Simulation summary

r2SCAN gives La-123 (La-123) a volume per atom of 14 Å3/atom.

PBEsol gives AuCu3-type lanthanum tristannide (fixed LaPb3 cell) a mean density of states in a window of roughly ±0.2 eV centred on E_F of 0.646 states/eV per atom.

PBE gives WC-type VN [P-6m2] an elastic shear modulus of 259.6 GPa and a tensile modulus of 618 GPa. In experiments on VN (NaCl type, Fm-3m), the shear modulus is 142 GPa and the Young's modulus is 357 GPa.

PBE predicts that indium molybdate (In2Mo3O12) [C2, #5] has a net spin moment of 0.0 μ_B/atom.

HSE06 predicts that CsLuCdTe3 [Cmcm, #63] has a computed energy band gap of 2.2 eV.

a test of r2SCAN's magnetic order (no splitting calculated) predicts that MnO(OH) [Pc] has a mean AM spin splitting at the HSE06 level of 0.000 eV.

r2SCAN+U gives BaCeYb2O5 [Cmc21, #36] (remark: the magnetic order is undecided) a maximum local magnetic moment of 0.91 Bohr magnetons, a magnetisation μ_0M of 0.00 T and an absolute spin polarisation at the Fermi level of 100 %.

r2SCAN predicts that Ga2Se2S [Cc, #9] has a theoretical density of 4.55 g/cm³, a ΔE vs. competing phases of 7 meV atom⁻¹ and a cohesive energy of 3.47 eV atom⁻¹.

LDA predicts that TaPF [P3m1, #156] has a min. optical phonon freq. at Γ (imag. as negative) of 205.4 cm^-1.

r2SCAN+U gives Li10Ni27Sn3O40 [P1, #1] (remark: the magnetic order is undecided) a maximum local magnetic moment of 1.71 Bohr magnetons.

r2SCAN predicts that GaP with 45% GaAs, doped with 10^19.15 cm⁻³ Be, grown at 900 °C with anion share 0.5 has a log10 of the hole concentration in cm⁻³ of 19.15, a log10 of the compensating charge density in cm⁻³ of 12.71 and a dopant supersaturation of -0.637 eV.

r2SCAN gives NaLuO2 [R-3m, #166] a ΔH_f of -3.1 eV atom⁻¹.

LDA gives Pd3In [Pm-3m, #221] a volume per atom of 15 Å3/atom.

r2SCAN+rVV10 gives RbK2Au3Bi2 [R-3m, #166] a ΔH_f of -0.4 eV atom⁻¹.

DD-r2SCANH with spin-orbit coupling predicts that SrGe2B2O8 [Pnma, #62] has an offset of the lowest direct gap above the band gap computed with DD-r²SCANH of 0.00 eV.

r2SCAN+rVV10 gives Ta substituting for Sn in MoSnS4 [P-6m2] (1 in 4) a computed energy separation between the highest filled and lowest empty states of 0.000 eV.

PBEsol gives HfTaC2 [P4/nmm, #129] a computed energy band gap of 0.0 eV.

PBEsol predicts that rock-salt zirconium monocarbide [Fm-3m, #225] (pressure: 6 GPa) (remark: without LO-TO splitting) has a highest phonon wavenumber at q = 0 (without LO–TO splitting) of 463 cm^-1. In the lab, ZrC (Fm-3m) at ambient pressure shows a zone-centre TO phonon of 434 cm⁻¹ (zone-centre optical mode, TO and LO not distinguished).

PBEsol predicts that NiSi3P4 [I-42m, #121] (ε_biax = +2% in the (001) plane) has an E_strained − E_unstrained of 7.062 meV atom⁻¹ and an average in-plane stress (tensile positive) of 3.226 GPa.

r2SCAN predicts that a (10-12)-oriented LaMgSi surface [P63/mmc, #194] has a work function φ of 3.5 eV.

r2SCAN+rVV10 predicts that CsAgLaBrCl4 [Ima2, #46] has a theoretical density of 4.37 g/cm³ and a cohesive energy of 3.96 eV atom⁻¹.

the Hubbard-I limit (on PBEsol, with multiplets scaled to measurement) gives BaEu2ZnO5 [Immm, #71] a valence-band-to-4f charge-transfer energy of 3.02 eV and a lanthanide valence in the Hubbard-I approximation of 3.

r2SCAN gives Rb2LiSeI [P4/nmm, #129] a theoretical density of 3.56 g/cm³, a ΔE vs. competing phases of 59 meV atom⁻¹ and a cohesive energy of 2.83 eV atom⁻¹.

HSE06 predicts that K2TlH3S3 [R3, #146] has a computed E_g^dir of 3.70 eV.

r2SCAN predicts that LaYZn2Si2 [I-4m2, #119] (spin polarization neglected) has a theoretical density of 5.47 g/cm³, a cohesive energy of 4.06 eV atom⁻¹ and a density of states at the Fermi level of 0.509 per eV per atom.

BLYP gives the (110) surface of antifluorite K2PtCl6 [Fm-3m] (3.4 Å film) a surface electron affinity of 4.1 eV.

r2SCAN+U predicts that Na2CoO3 [Cmc21] has a theoretical density of 3.02 g/cm³.

r2SCAN predicts that cobalt(III) fluoride (CoF3) [C2/c, #15] has a theoretical density of 4.00 g/cm³, a ΔE vs. competing phases of -120 meV atom⁻¹ and a cohesive energy of 4.00 eV atom⁻¹. When CoF3 (R-3c) is measured, the cohesive energy is 3.77 eV per atom (heats of formation). When CoF3 (hexagonal, R-3c) is measured, the density is 3.88 g/cm³.

r2SCAN+U gives manganese dioxide (MnO2) [P2/m, #10] a ΔH_f of -1.8 eV atom⁻¹. Experiment gives MnO2 (phase not stated) a formation enthalpy of -520 kJ/mol (298 K).

r2SCAN gives Ru(CN)2 [P-31m, #162] a volume per atom of 13 Å3/atom.

HSEsol gives CsKS [P4/nmm] a net spin moment of 0.0 μ_B/atom.

HSE06 gives BaB2O3F2 [Pnc2] a computed E_g^dir of 8.93 eV.